Calculated properties

Q: What does r2SCAN shifted to the HSE06 gap give for RaZn2P2 [I4/mmm]?
A: The calculated blueshift of the absorption onset from the bandgap is 0.51 eV, the energy at which direct absorption first reaches 10 per micrometre is 2.77 eV, the optical absorption coefficient for vertical transitions at a wavelength of 589 nm is 2.6 per μm and the maximum theoretical PV efficiency for a 0.5-micrometer-thick absorber (direct absorption only) is 13.7 %.

Task: estimate the DFT (r2SCAN) result for hexagonal Tb<sub>3</sub>Ni<sub>13</sub>B<sub>2</sub> [P6/mmm] (remark: 4f levels left out).
Answer: calculated electronic band gap 0.00 eV

Task: estimate the r2SCAN+U shifted to the HSE06 gap result for monoclinic Co<sub>2</sub>Ta<sub>2</sub>O<sub>7</sub> [C2/m].
Answer: refractive index at 589 nm in a direction 31° from the a axis 1.98, refractive index at 589 nm at 41° to the c axis 2.00 and refractive index n<sub>b</sub> at 589 nm 2.04

Task: estimate the r2SCAN+SOC result for CsCl-type IrAl (remark: The undoped crystal's own electrons and holes change the coefficient by 10 μV/K or more up to 10²¹ per cm³ at 300 K, up to 10²¹ at 600 K and up to 10²¹ at 900 K, and the second set's often at heavier doping and lower temperature too. Those values, of which some even have their sign reversed, hang on the overlap, and on giving electrons and holes the same relaxation time. HSE06 gives these bands no gap).
Answer: 300 K thermoelectric power (TEP) without doping -3 μV/K, 600 K thermoelectric power (TEP) without doping -6 μV/K and 900 K thermoelectric power (TEP) without doping -10 μV/K

Q: What does r2SCAN+rVV10 give for glassy 60ZrO<sub>2</sub>–40MgO (mol%) (remark: a learned potential made the glass; this method failed its lab check; its conductivities tend to be low)?
A: The Allen–Feldman κ at 600 K is 1.29 W/(m·K).

Task: estimate the rVV10 result for GeZr4S3Se7 [P3m1] (on the lattice of HfZr4S3Se7).
Answer: lowest zone-center optical phonon frequency (negative if imaginary) 13.00 1/cm

Q: What does DFT (r2SCAN) give for tetragonal LaAg<sub>4</sub>Zn<sub>8</sub> [I4/mmm]?
A: The mean atoms-in-molecules (AIM) basin volume for La is 22.9 Å3, the mean atoms-in-molecules (AIM) basin volume for Ag is 18.7 Å3 and the mean atoms-in-molecules (AIM) basin volume for Zn is 15.9 Å3.

Q: What does r2SCAN+SOC give for cubic Co<sub>3</sub>InN [Pm-3m]?
A: The orbital moment μ<sub>L</sub> of Co for spins parallel to the a axis is 0.014 Bohr magnetons and the orbital moment μ<sub>L</sub> of N for spins parallel to the a axis is 0.004 Bohr magnetons.

Task: estimate the DFT (r2SCAN) result for monoclinic K<sub>3</sub>NaMo<sub>2</sub>O<sub>8</sub> [C2/c].
Answer: zz component of the Na electric-field-gradient tensor in its principal axis system -0.67 ×10²¹ V/m², asymmetry parameter of the electric field gradient at Na 0.33, Na quadrupolar coupling constant C<sub>Q</sub> (absolute value) 1.70 MHz, max. NQR freq. (Na) 0.863 MHz, zz component of the Mo electric-field-gradient tensor in its principal axis system -5.21 ×10²¹ V/m² and asymmetry parameter of the electric field gradient at Mo 0.97

Q: What does DFT (r2SCAN) give for ZnAl2SeS3 [P1] (at 600 K)?
A: The lattice thermal conductivity (κ<sub>l</sub>) along [100] is 5.1 W/(m·K), the lattice contribution to the b-axis thermal conductivity is 5.1 W/(m·K) and the κ<sub>lat</sub> (c axis) is 5.8 W/(m·K).

Task: estimate the hybrid DFT (HSE06) result for Fr2TlF5 [P4/mmm].
Answer: calculated electronic band gap 4.99 eV

Task: estimate the PBEsol0 result for monoclinic LaAuS<sub>2</sub>O [P2<sub>1</sub>].
Answer: calculated electronic band gap 2.81 eV

Q: What does hybrid DFT (HSE06) give for monoclinic CoPtBr<sub>6</sub> [C2/m] (spins alternating (110) planes) (remark: doubtful: it includes the strain energy of another functional's geometry)?
A: The energy difference ΔE relative to the calculation started from ferromagnetic (FM) order is 0.45 meV per Co atom.

Q: What does hybrid DFT (HSE06) give for orthorhombic lanthanum yttrium sulfide [Pnma]?
A: The clamped-ion dielectric permittivity ε(∞) is 6.51, the refr. index is 2.55, the birefringence δ is 0.029, the sub-bandgap reflectance is 0.191 and the optical polarizability is 18.2 Å³ per formula unit.

Q: What does PBEsol+U give for GdFeO3 [Pnma] (remark: of the electrons alone, at long wavelengths, on the crystal relaxed again in that, with a U of 3.5 eV on Fe)?
A: The refr. index is 2.60 and the birefringence δ is 0.0681.

Q: What does r2SCAN+U give for the (111) surface of orthorhombic Ni<sub>3</sub>O<sub>4</sub> [Cmmm] (O termination above O and 2 Ni, from the bulk band edges)?
A: The VBM depth below vacuum is 7.00 eV.

Task: estimate the DFT (r2SCAN) result for orthorhombic hafnium titanate [Pmma].
Answer: theoretical density 6.32 g/cm^3 and E<sub>coh</sub> per atom 7.26 eV atom⁻¹
In the lab, HfTiO4 (Pbcn) shows a density of 7.21 g/cm³.

Task: estimate the HISS result for tetragonal SrMgZnGa<sub>2</sub> [I-4m2] (at 3 GPa).
Answer: lowest zone-center optical phonon frequency (negative if imaginary) 103.4 1/cm

Q: What does r2SCAN with HSE06 band edges give for interstitial H in Sr3CaHf4O12 [Pm] (in the growth that favours it most)?
A: The formation energy in the +1 charge state with the Fermi level at the valence band maximum is -1.80 eV and the formation energy in the -1 charge state with the Fermi level at the valence band maximum is 6.47 eV.

Task: estimate the r2SCAN+U result for MnPO4 [C2/c].
Answer: shear modulus G 62.9 GPa, Young's modulus of elasticity 153 GPa, Poisson coefficient 0.22, theoretical density 3.76 g/cm^3, inverse volume compressibility 75.2 GPa and elastic anisotropy (universal index) 1.2
Experiment gives MnPO4 (purpurite, Pnma) a density of 3.4 g/cm³.

Q: What does r2SCAN+rVV10 give for monoclinic YCu<sub>2</sub>ScTe<sub>4</sub> [P2/m] (at 300 K)?
A: The intragranular κ<sub>lat</sub> along the a axis (grain size 100 nm) is 0.93 W/(m·K), the intragrain lattice thermal conductivity along b for a grain size of 100 nm is 1.8 W/(m·K) and the intragranular κ<sub>lat</sub> along the c axis (grain size 100 nm) is 1.1 W/(m·K).

Q: What does hybrid DFT (HSE06) give for RbLi2SbI6 [R-3, #148]?
A: The calculated electronic band gap is 3.28 eV.

Q: What does DFT (r2SCAN) give for the (Al<sub>Hf</sub> + Ba<sub>Hf</sub>) complex in monoclinic hafnia (remark: the host may rearrange around Al_Hf–Ba_Hf(0); the host may rearrange around Ba_Hf(0))?
A: The binding energy E<sub>b</sub> (Al<sub>Hf</sub><sup>0</sup> + Ba<sub>Hf</sub><sup>0</sup> → (Al<sub>Hf</sub>-Ba<sub>Hf</sub>)<sup>0</sup>, isolated defects minus complex) is 2.09 eV.

Q: What does DFT (r2SCAN) give for monoclinic TlCr<sub>4</sub>VS<sub>8</sub> [Cm]?
A: The T<sub>N</sub> is 179 K, the MFA critical temperature T<sub>c</sub> is 339 K, the Weiss temperature θ<sub>W</sub> is 38 K, the magnon bandwidth W is 145 meV, the largest spin-wave velocity is 8.8 km s⁻¹ and the minimum magnon velocity v<sub>min</sub> is 3.8 km s⁻¹.

Q: What does B3LYP give for tetragonal beryllium oxide [I4/m]?
A: The average volume per atom is 8.0 Å³/atom.
As measured, BeO (P63mc) has a volume of 6.90 Å³/atom (diffraction).

Q: What does r2SCAN+U give for monoclinic K<sub>2</sub>CoCl<sub>4</sub>F<sub>2</sub> [C2/m]?
A: The splitting between the top valence band and the next same-spin band is 0.43 eV.

Q: What does DFT (r2SCAN) give for TiPt12In3 [P4/mmm] (remark: metallic, and in good metals electrons carry most of the heat)?
A: The K/G is 2.96, the compressional wave velocity is 4.29 km s⁻¹, the shear wave velocity is 2.07 km s⁻¹, the mean sound velocity v<sub>m</sub> is 2.33 km s⁻¹, the Debye temperature θ<sub>D</sub> is 276 K and the κ<sub>L</sub>,min is 0.74 W/(m·K).

Q: What does r2SCAN+U+rVV10 give for RbCaVBr6 [P312]?
A: The energy above hull (E<sub>hull</sub>) is 48 meV per atom and the theoretical density is 3.44 g/cm^3.

Task: estimate the r2SCAN+D3(BJ) result for monoclinic CuCdGaS<sub>3</sub> [Cc] (P1 order with 71% unlike pairs).
Answer: calculated electronic band gap 0.75 eV

Q: What does DFT (r2SCAN) give for a randomly substituted solid solution of Zr<sub>2</sub>Si<sub>0.75</sub>Rh<sub>0.25</sub> [I4/mcm]?
A: The heat of formation is -0.74 eV atom⁻¹.

Task: estimate the DFT (PBEsol) result for alpha-Zr<sub>2</sub>N<sub>2</sub>S.
Answer: arithmetic mean of the Voigt and Reuss shear moduli 84.12 GPa, Hill-averaged Young's modulus 216.6 GPa, elastic stiffness coefficient c<sub>11</sub> 287.7 GPa, elastic stiffness coefficient c<sub>12</sub> 147.1 GPa and elastic stiffness coefficient c<sub>13</sub> 102.2 GPa

Task: estimate the hybrid DFT (HSE06) result for orthorhombic Li<sub>4</sub>Sr<sub>3</sub>As<sub>4</sub> [Immm].
Answer: calculated electronic band gap 0.29 eV